Simulation summary

When Rb4VS4 in P42/nmc is calculated with hybrid DFT (HSE06), the calculated Eg^dir is 2.06 eV.
We ran hybrid DFT (HSE06) on monoclinic MgBa2F6 in P21/c, #14 and found that its calculated Eg^dir is 9.19 eV and its calculated band gap with SOC is 9.09 eV.
When hexagonal SnCuLa3S7 in P63, #173 is calculated with GW (G₀W₀@r²SCAN), the calculated Eg^dir is 2.97 eV, the Z(VBM) is 0.73, the CBM quasiparticle weight Z is 0.78, the calculated band gap with SOC is 2.96 eV and the calculated Eg^dir (with SOC) is 2.96 eV.
When alpha-Al2O3 in R-3c (on the r2SCAN structure) is calculated with HSE06 with spin-orbit coupling, the calculated Eg^dir is 8.10 eV. Experiment gives it a band gap of 9.0 eV.
We ran hybrid DFT (HSE06) on rhombohedral Tl3LaB4O12 in R32, #155 and found that its calculated Eg^dir is 3.61 eV, its calculated band gap with SOC is 3.14 eV and its calculated Eg^dir (with SOC) is 3.61 eV.
We ran hybrid DFT (HSE06) on trigonal VCaNaCl6 in P-31c, #163 and found that its calculated Eg^dir is 3.08 eV.
When monoclinic NbBiO4 in C2/c, #15 is calculated with hybrid DFT (HSE06), the calculated Eg^dir is 3.81 eV, the calculated band gap with SOC is 3.42 eV and the calculated Eg^dir (with SOC) is 3.49 eV. Experimentally, NbBiO4 (phase not stated) has a band gap of 2.6 eV. Experimentally, NbBiO4 (P-1) has an optical gap of 3.36 eV (at an unstated temperature, by diffuse reflectance, on a polycrystal).
We ran optB88-vdW on NaH in Fm-3m and found that its calculated Eg^dir is 4.84 eV.
We ran hybrid DFT (HSE06) on triclinic C14H11Br2N3O2 in P-1, #2 and found that its calculated Eg^dir is 3.53 eV and its calculated band gap with SOC is 3.52 eV.
When Y2FeIrO7 in Imma is calculated with hybrid DFT (HSE06), the calculated Eg^dir is 0.66 eV.
We ran GW (G₀W₀@r²SCAN) on Bi2Mg4O9 in P-3c1 and found that its calculated Eg^dir is 3.37 eV, its Z(VBM) is 0.73, its CBM quasiparticle weight Z is 0.79, its calculated band gap with SOC is 3.36 eV and its calculated Eg^dir (with SOC) is 3.40 eV.
We ran hybrid DFT (HSE06) on Ba7Bi(BO3)6 in R-3 and found that its calculated Eg^dir is 1.75 eV and its calculated band gap with SOC is 1.00 eV.
When orthorhombic Ga2Sr2S5 in Pbca, #61 is calculated with hybrid DFT (HSE06), the calculated Eg^dir is 3.72 eV and the calculated band gap with SOC is 3.72 eV.
When monoclinic C13H9ClF5N in Pc, #7 is calculated with hybrid DFT (HSE06), the calculated Eg^dir is 5.33 eV and the calculated band gap with SOC is 5.28 eV.
When Rb2UOS3 in Immm is calculated with hybrid DFT (HSE06), the calculated Eg^dir is 1.69 eV, the calculated band gap with SOC is 1.33 eV and the calculated Eg^dir (with SOC) is 1.33 eV.
When rhombohedral BiBa2SbO6 is calculated with hybrid DFT (HSE06), the calculated Eg^dir is 4.00 eV.
When monoclinic ZnMgAgF6 in C2/c, #15 is calculated with hybrid DFT (HSE06), the calculated Eg^dir is 2.79 eV.
When monoclinic KBiC2O6 in C2/c, #15 is calculated with DFT (r2SCAN), the calculated Eg^dir is 4.84 eV and the calculated band gap with SOC is 3.76 eV.
When Mg4As2Te in P63/mmc is calculated with HSE06+D3, the calculated Eg^dir is 2.24 eV, the calculated band gap with SOC is 1.34 eV, the mass density is 4.17 g/cm^3 and the energy above the lowest-energy combination of other phases is 1 meV/atom.
We ran hybrid DFT (HSE06) on rhombohedral Zn2Ag2RbBr7 in R32, #155 and found that its calculated Eg^dir is 3.98 eV and its calculated band gap with SOC is 3.93 eV.
We ran HSE06+D3 on CaTi2O4-type Cr2MgO4 and found that its calculated Eg^dir is 4.24 eV. As measured, Cr2MgO4 (Fd-3m) has a band gap of 3.1 eV (nanostructure).
We ran DFT (r2SCAN) on TlHIF7 in P-1 and found that its calculated Eg^dir is 5.06 eV and its calculated band gap with SOC is 4.65 eV.
When orthorhombic AuK2As in Cmcm, #63 is calculated with r²SCAN+rVV10, the calculated Eg^dir is 1.22 eV and the calculated band gap with SOC is 1.10 eV.
We ran hybrid DFT (HSE06) on SrFeIO6 in P312 and found that its calculated Eg^dir is 3.46 eV and its calculated band gap with SOC is 3.41 eV.